| Element | Ionization energy (eV) |
|---|---|
| phosphorus (P) | 10.49 |
| boron (B) | 8.30 |
| silver (Ag) | 7.58 |
| cerium (Ce) | 5.54 |
| tungsten (W) | 7.86 |
| cobalt (Co) | 7.88 |
| neptunium (Np) | 6.27 |
| xenon (Xe) | 12.13 |
| osmium (Os) | 8.44 |
| magnesium (Mg) | 7.65 |